We ran r2SCAN meta-GGA on AgCu (space group I41/amd) and found that its density of electronic states g(E) within roughly 0.2 eV on either side of the Fermi level is 0.270 states/eV per atom, its mean Fermi velocity ⟨vF⟩ is 12.68 10⁵ m/s, its ħω_p (directional average) is 9.246 eV, its Drude ħω_p (ab-plane component) is 9.234 eV, its intraband plasma frequency ωp (E ∥ c) is 9.271 eV and its directionally averaged resistivity–mean free path product is 7.574 10⁻¹⁶ Ω m².
When GaNiPtTi (space group No. 216) is calculated with DFT (PBEsol), the density of electronic states g(E) within roughly 0.2 eV on either side of the Fermi level is 0.823 states/eV per atom and the mean Fermi velocity ⟨vF⟩ is 2.801 10⁵ m/s.
We ran rSCAN on ScZn2 (space group No. 191) and found that its density of electronic states g(E) within roughly 0.2 eV on either side of the Fermi level is 0.588 states/eV per atom and its mean Fermi velocity ⟨vF⟩ is 5.443 10⁵ m/s.
We ran optB88-vdW on TiV2C2 (space group R-3m) and found that its density of electronic states g(E) within roughly 0.2 eV on either side of the Fermi level is 0.375 states/eV per atom.
When the (100) facet of V4W5 (space group No. 139) (9.2 Å thick layer) is calculated with HSE06 hybrid DFT, the density of electronic states g(E) within roughly 0.2 eV on either side of the Fermi level is 0.601 states/eV per atom, the DOS spin polarization near EF is 17.62 % and the highest spin moment of any atom is 2.119 μB.
When Si3Y2 (space group No. 44) is calculated with DFT-LDA, the density of electronic states g(E) within roughly 0.2 eV on either side of the Fermi level is 0.329 states/eV per atom.
When Nb2Ta5 (space group No. 139) is calculated with vdW-DF, the density of electronic states g(E) within roughly 0.2 eV on either side of the Fermi level is 1.390 states/eV per atom.
We ran r2SCAN+rVV10 on Au3CoIn2Sn3 (space group No. 156) (remark: not the ground state) and found that its density of electronic states g(E) within roughly 0.2 eV on either side of the Fermi level is 0.490 states/eV per atom, its DOS spin polarization near EF is -42.31 % and its highest spin moment of any atom is 2.179 μB.
We ran HSE06 hybrid DFT on Ni3Co3Ga2 (space group Pmmm) (+3.6% biaxial strain in the (001) plane, other dimensions held) (remark: doubtful: it relaxed to a cell whose proportions differ from the given one's by over 8%) and found that its density of electronic states g(E) within roughly 0.2 eV on either side of the Fermi level is 0.259 states/eV per atom, its DOS spin polarization near EF is 7.83 %, its highest spin moment of any atom is 2.284 μB and its direction-averaged in-plane stress σip (positive for tension) is 7.659 GPa.
When Rh2NiCu4 (space group I4/mmm) is calculated with PBEsol+SOC, the density of electronic states g(E) within roughly 0.2 eV on either side of the Fermi level is 1.187 states/eV per atom, the highest spin moment of any atom is 0.397 μB and the maximum magnitude of the site-projected orbital moment is 0.044 μB.
In the lab, Ti (P63/mmc) shows a shear modulus of 44.7 GPa (298 K, ultrasonic sound velocities) and a Young's modulus of 110 GPa (approximate). When fcc Ti is calculated with DFT (PBEsol), the density of electronic states g(E) within roughly 0.2 eV on either side of the Fermi level is 1.654 states/eV per atom, the mean Fermi velocity ⟨vF⟩ is 3.547 10⁵ m/s, the G_VRH is 36.84 GPa, the isotropic Young's modulus in the Voigt–Reuss–Hill (VRH) scheme is 99.82 GPa, the c11 is 139.7 GPa and the c12 is 101.9 GPa.
We ran MS0 on Ni6SnTa (space group No. 123) and found that its density of electronic states g(E) within roughly 0.2 eV on either side of the Fermi level is 0.568 states/eV per atom.